First-principles data

orthorhombic Cu2PdSi [Cmcm] by r²SCAN -> E_f -0.23 eV/atom
LuRu2P2 [I4/mmm] by r²SCAN -> E_f -1.08 eV/atom
orthorhombic YBiCoS5 [Pmn21] by r2SCAN+rVV10 -> E_f -0.94 eV/atom
monoclinic CoNiSi2 [P21] by r²SCAN -> E_f -0.44 eV/atom
orthorhombic TiNb2Sb [Ama2] by mBEEF (remark: doubtful: it includes the strain energy of another functional's geometry) -> E_f -0.40 eV/atom
rhombohedral Sc4CuAu3 [R-3m] by r²SCAN -> E_f -0.71 eV/atom
orthorhombic Nb3Fe4Ge4 [Immm] by r²SCAN -> E_f -0.19 eV/atom
rhombohedral Mg2ZrSnO6 [R3] by GGA-PBEsol -> E_f -2.71 eV/atom
monoclinic SrNiSi [C2/m] by r²SCAN -> E_f -0.54 eV/atom
monoclinic C4H6AgF6N2Sb [P21/c] by r2SCAN+rVV10 -> E_f -0.95 eV/atom
MgTiPt2Bi2 [I-42d] by r²SCAN -> E_f -0.64 eV/atom
tetragonal YZr2Ru3 [P4/mmm] by r²SCAN -> E_f -0.62 eV/atom
orthorhombic Ni4RuZn5 [Pmmm] by r²SCAN -> E_f -0.18 eV/atom
cubic Mo3Pb [Pm-3n] by GGA-PBEsol -> E_f 0.40 eV/atom
Ga5In3N7As [P3m1] by HSE (remark: doubtful: it includes the strain energy of another functional's geometry) -> E_f -0.13 eV/atom
orthorhombic Zr4CoCu [Cmmm] by GGA-PBEsol -> E_f -0.17 eV/atom
NaLiZn2F8 [C2/m] by r²SCAN -> E_f -2.29 eV/atom
cubic Sc6Sn2ON [Fm-3m] by r²SCAN -> E_f -1.46 eV/atom
RuCo [Pmma] by RPA@PBEsol (remark: doubtful: it includes the strain energy of another functional's geometry) -> E_f 0.13 eV/atom
orthorhombic NiRu3Co4 [C222] by DFT-LDA (remark: doubtful: it includes the strain energy of another functional's geometry) -> E_f 0.17 eV/atom
YNiNbO5 [P21/c] by r2SCAN+U -> E_f -2.75 eV/atom
CaCu5-type lanthanum pentanickel by r²SCAN -> E_f -0.23 eV/atom [measured: formation enthalpy -159.1 kJ/mol (298 K, HCl solution calorimetry)]
M'-YTaO4 [P2/c] by revPBE -> E_f -3.10 eV/atom [measured: formation enthalpy -2067 kJ/mol (M' monoclinic, powder, 298 K, oxide melt solution calorimetry with literature oxide enthalpies)]
Hg5Br2 [C2/m] by r2SCAN+rVV10 -> E_f -0.22 eV/atom
orthorhombic TaW5Cr [Fmm2] by GGA-PBEsol -> E_f 0.02 eV/atom
FePd5 [Cmmm] by r²SCAN -> E_f -0.14 eV/atom
hexagonal Mg3Bi [P63/mmc] by r²SCAN -> E_f -0.08 eV/atom
BaNa2GeSSe3 [Cmm2] by r²SCAN -> E_f -1.33 eV/atom
CdO [F-43m] by HSE -> E_f -1.00 eV/atom [measured: CdO (fcc, Fm-3m): formation enthalpy -258.2 kJ/mol (298 K)]
monoclinic PbMg2SeTe2 [Cm] by MS2 (remark: doubtful: it includes the strain energy of another functional's geometry) -> E_f -0.76 eV/atom
tetragonal ScPdAg [I4mm] by SCAN -> E_f -0.66 eV/atom
cubic LaY6Te8 [Fm-3m] by r2SCAN+rVV10 -> E_f -1.65 eV/atom